orthorhombic Cu$_3$Ho$_2$RbS$_5$ (Cmcm) by r²SCAN+rVV10 => formation enthalpy -1.48 eV per atom
tetragonal AlSe$_2$Tl (I4/mcm) by r²SCAN + SOC => VB spin splitting 0.00 meV, valence-band spin-splitting constant 0.00 eV Å, conduction-electron spin splitting 0.00 meV, spin-splitting parameter α of the conduction band 0.00 eV Å
Ba3Zn2P4 (C2/m) by r²SCAN => theoretical bandgap 0.00 eV
Sr2Ni (C2/m) by r²SCAN+rVV10 => formation enthalpy 0.02 eV per atom
orthorhombic B$_2$CaRh$_2$ (Fddd) by r²SCAN => dω/dP of the highest-frequency phonon 7.7 cm-1/GPa, mode Grüneisen parameter γ(ω$_{max}$) 1.56, lowest Grüneisen parameter among modes from 50 cm-1 upward 0.1, B 162 GPa
hexagonal Ga$_4$MgY (P-6m2) by r²SCAN => volume per atom 19.0 A^3/atom
a-Si–Sr–O–N (36.9 at.% Si, 3.6 at.% Sr, 23.8 at.% O and 35.7 at.% N) by r²SCAN+rVV10 (remark: a learned potential made the glass) => ⟨Z*⟩ of N -2.26 e, ⟨Z*⟩ of O -1.89 e, ⟨Z*⟩ of Si 3.18 e, ⟨Z*⟩ of Sr 2.51 e
CuMg2(AsO4)2 (P-1) by HSE06 => maximum absolute site-projected moment within Cu spheres 0.76 μ_B
monoclinic C$_{10}$H$_{18}$O$_6$ (P2$_1$/c) by r²SCAN+rVV10 => mean C Bader volume 6.6 Å3, mean H Bader volume 4.8 Å3, mean O Bader volume 15.6 Å3
rhombohedral KP$_3$Zn$_4$ (R-3m), Zn-site Al, site 6c at 0 0 0.41, in the growth that favours it most by r²SCAN with HSE06 band edges (remark: further charges may be stable) => defect formation enthalpy with the Fermi energy at midgap 0.31 eV
orthorhombic Fe$_4$Si$_2$Tm (Pnnm) by r²SCAN (remark: 4f moments left out) => log-log slope of magnetic moment versus volume 0.90, K 138 GPa
Sc3BiN2 (P63/mmc) by r²SCAN => formation enthalpy -1.60 eV per atom
amorphous Sb28Ge12Se60 by r²SCAN with HSE06's shift (remark: a learned potential made the glass; this method failed a lab check: Tauc gap, between like materials) => theoretical Tauc gap 1.42 eV
orthorhombic AgSe$_2$Y (P2$_1$2$_1$2$_1$), vacant Se site, site 4a at 0.23 0.59 0.73 by DD-RSH-CAM (remark: further charges may be stable) => transition level ε(+2/0) measured from the VBM 1.12 eV, transition level ε(+2/0) measured down from the CBM 1.21 eV
Co2MnSe4 (C2/m), at 300 K by r²SCAN => median speed of heat-carrying phonons along the lowest-κ direction 1.1 km s⁻¹, median heat-carrier lifetime in the least thermally conductive direction 6.7 ps
orthorhombic Ag$_2$GeO$_4$Pb (I222), at 4 GPa by HSE06 => theoretical bandgap 1.98 eV
Au(110) deposited on Bi$_2$S$_3$(100) by r²SCAN+rVV10 => shortest interatomic distance across the interface 2.48 Å
rhombohedral copper scandium oxide, Sc-site Co, in the growth that favours it most by r²SCAN with HSE06 band edges => defect formation enthalpy with the Fermi energy at midgap 0.17 eV
Cr3MnAl2 (P4mm) by r²SCAN + SOC => net spin magnetization 0.09 T
hexagonal GeHfIr (P6$_3$mc), (10-10) face, 11.0 Å film by HSE06 (remark: doubtful: it includes the strain energy of another functional's geometry) => surface energy σ 1.98 J m⁻²
monoclinic MgPbSnTe$_4$Zn (P2/m) by HSE06 => theoretical bandgap 0.00 eV
orthorhombic NO$_4$Pr (Aem2) by r²SCAN+rVV10 => hole mass along the b-axis 1.5 mₑ, effective mass of holes in the c direction 8.8 mₑ
hexagonal GaOSc$_3$ (P6$_3$/mmc) by r²SCAN => unscreened free-electron (Drude) plasma energy 2.62 eV, lowest principal unscreened plasma frequency 2.52 eV, energy of the lowest-lying plasmon 13.56 eV, solar absorptance of an opaque sample 51 %, VLT (10 nm film) 35 %, width of the hyperbolic region 0.00 eV
dolomite-type B$_2$CaO$_6$Sn, vacant Ca site by HSE06 (remark: further charges may be stable) => transition level ε(+3/-1) measured from the VBM 1.19 eV, transition level ε(+3/-1) measured down from the CBM 4.69 eV, transition level ε(-1/-2) measured from the VBM 1.37 eV, transition level ε(-1/-2) measured down from the CBM 4.51 eV
orthorhombic BaCaSn (Pnma), at 300 K by r²SCAN => κ$_{ph}$ ∥ a 1.5 W/mK, lattice thermal conductivity along the b axis 1.8 W/mK, c-axis phonon thermal conductivity k$_{ph}$ 1.5 W/mK
rhombohedral B$_6$Ba$_7$O$_{18}$Zr (R-3), O self-interstitial by r²SCAN with HSE06 band edges (remark: further charges may be stable) => transition level ε(+1/0) measured from the VBM 0.81 eV, transition level ε(+1/0) measured down from the CBM 4.93 eV
amorphous Sn75In16Zn9 oxide by r²SCAN+rVV10 (remark: a learned potential made the glass) => ⟨Z*⟩ of In 3.41 e, ⟨Z*⟩ of O -2.09 e, ⟨Z*⟩ of Sn 4.09 e, ⟨Z*⟩ of Zn 2.24 e
PdPtNi2GeSi (P4mm), -1.6% uniaxial strain along [110] by PBEsol (remark: without LO-TO splitting) => highest Γ-point phonon frequency 417 1/cm
Ga2S3 (Imm2) by LDA => volume per atom 20.6 A^3/atom [experiment: Ga2S3 (Cc): volume 21.34 Å³/atom (294 K, diffraction)]
Mg2Si (Fm-3m), +2% uniaxial strain along [111] by PET-OMat-S (machine-learned potential) => volume per atom 21.7 A^3/atom [experiment: unstrained Mg2Si (Fm-3m): volume 21.34 Å³/atom (diffraction)]
NaTl2MoF6 (Fm-3m) by r²SCAN+U => magnetic polarization J 0.22 T
cubic GeLiOsTa (F-43m) by SCAN => average electron effective mass 0.36 mₑ